{"formula": "triclinic NbS2ICl", "sg": "P-1", "xc": "r2SCAN, of the electrons alone", "birefringence": 0.497, "index of refraction": 2.374}
{"formula": "fluorite-type BaF2", "xc": "PBEsol", "VRH shear modulus G [GPa]": 26.05, "Hill Young's modulus EH [GPa]": 68.59, "elastic stiffness constant C11 [GPa]": 96.59, "elastic stiffness constant C12 [GPa]": 45.24, "elastic stiffness constant C44 [GPa]": 26.30, "maximum zone-centre phonon frequency ω_max of the modelled cell [cm-1]": 318.9, "lab value": "shear modulus 25.5 GPa (fluorite, 298 K, Hill average, pulse superposition), Young's modulus 65.6 GPa (295 K, Hill average of single-crystal elastic constants), C11 92.1 GPa (at 298 K, by ultrasonic pulse superposition, on a single crystal), C12 41.57 GPa (single crystal, 298 K), C44 25 GPa"}
{"formula": "hexagonal KNi2P", "sg": "P6_3/mmc", "xc": "r2SCAN", "mass density [g/cm3]": 4.14, "cohesive energy [eV/atom]": 3.73, "electronic DOS g(EF) [per eV per atom]": 0.64}
{"formula": "CsCl-type CaPd", "xc": "WC", "V/N [Å^3/atom]": 21}
{"formula": "trigonal TiRu3Al2", "sg": "P-3m1", "xc": "PBEsol", "intrinsic resistivity at 300 K [uOhm cm]": 15}
{"formula": "monoclinic Na3Li5Si2O8", "sg": "C2/c", "xc": "r2SCAN", "net magnetic moment μ [μ_B/atom]": 0.0}
{"formula": "tetragonal Hf2Ge", "sg": "I4/mcm", "case": "-0.75% biaxial strain parallel to (001)", "xc": "r2SCAN", "density of states within about 0.2 eV of the Fermi energy [states/eV per atom]": 0.346, "E_strain [meV per atom]": 2.041, "average of the two in-plane principal stresses (tension taken as positive) [GPa]": -2.350}
{"formula": "tetragonal Li2SnGeS4", "sg": "I-42m", "xc": "r2SCAN+rVV10", "mass density [g/cm3]": 3.45, "energy above the lowest-energy combination of other phases [meV per atom]": 30, "cohesive energy [eV/atom]": 3.76}
{"formula": "monoclinic Zr3Si3N8", "sg": "C2", "case": "at 4 GPa", "xc": "r2SCAN", "maximum first-shell N–neighbour separation r_max [angstrom]": 1.839, "(V − V0)/V0 [%]": -2.146}
{"formula": "trigonal SnSSe", "sg": "P3m1", "case": "freestanding sheet, 3-layer slab", "xc": "HSE06@PBE", "remark": "doubtful", "surface electron affinity χ [eV]": 5.0}
{"formula": "tetragonal Nb2ZrTiN4", "sg": "P4mm", "case": "using the Hf2ZrTiN4 cell parameters", "xc": "WC", "density of states within about 0.2 eV of the Fermi energy [states/eV per atom]": 0.452}
{"formula": "triclinic Li5V3O8", "sg": "P1", "xc": "r2SCAN+U", "mass density [g/cm3]": 3.84, "energy above the lowest-energy combination of other phases [meV per atom]": 36}
{"formula": "trigonal Cs2Na4WO6", "sg": "P-3m1", "xc": "r2SCAN", "mass density [g/cm3]": 5.06, "energy above the lowest-energy combination of other phases [meV per atom]": 49, "cohesive energy [eV/atom]": 4.26}
{"formula": "rocksalt CdS", "sg": "Fm-3m", "xc": "PBEsol on HSE06 bands + SOC", "orientation-averaged electron mobility at 300 K [cm2/V·s]": 198.9, "lab value": "CdS (P63mc): electron mobility 0.034 m²/(V s) (300 K, pure)"}
{"formula": "orthorhombic RbMgSF", "sg": "Cmcm", "xc": "r2SCAN+rVV10", "net magnetic moment μ [μ_B/atom]": 0.0}
{"formula": "Mg4MnS5", "sg": "I4/mmm", "xc": "r2SCAN", "max. atomic moment [μB]": 4.34, "magnetic polarization J [T]": 0.00, "magnetic energy difference ΔE = E_other − EFM (lowest-energy other order) [meV per magnetic atom]": -72}
{"formula": "tetragonal Na5BaHg2", "sg": "P4/mmm", "xc": "r2SCAN+rVV10", "minimum directional plasma frequency [eV]": 3.80, "largest principal value of the plasma frequency tensor [eV]": 4.17, "square root of the Fermi-surface average of v_F² [10⁵ m/s]": 6.76, "resistivity–MFP product [10⁻¹⁶ Ω m²]": 22.1, "minimum ρλ over the transport axes [10⁻¹⁶ Ω m²]": 20.6, "ρ × λ (worst-case axis) [10⁻¹⁶ Ω m²]": 25.8}
{"formula": "orthorhombic IBr", "sg": "Cmcm", "xc": "rev-vdW-DF2", "calculated energy band gap [eV]": 1.2}
{"formula": "layered LiRhO2", "sg": "R-3m", "xc": "PET-OMAD-S (machine-learned potential)", "V/N [Å^3/atom]": 9}
{"formula": "alpha-MoB2", "sg": "P6/mmm", "case": "at 20 GPa", "xc": "PET-OMAD-S (machine-learned potential)", "wavenumber of the lowest-lying optical phonon at the Brillouin zone centre (negative if imaginary) [cm-1]": 367.8}
{"formula": "orthorhombic Mg3Pt5O12", "sg": "Cmmm", "xc": "r2SCAN", "calculated minimum direct energy gap [eV]": 1.78}
{"formula": "rhombohedral BiBO3", "sg": "R-3c", "xc": "r2SCAN+D4", "net magnetic moment μ [μ_B/atom]": 0.0}
{"formula": "ZrSiO", "sg": "P4/nmm", "xc": "PBEsol", "V/N [Å^3/atom]": 13}
{"formula": "tetragonal ZnBeS2", "sg": "I-42d", "xc": "r2SCAN+rVV10", "E_form [eV/atom]": -1.1}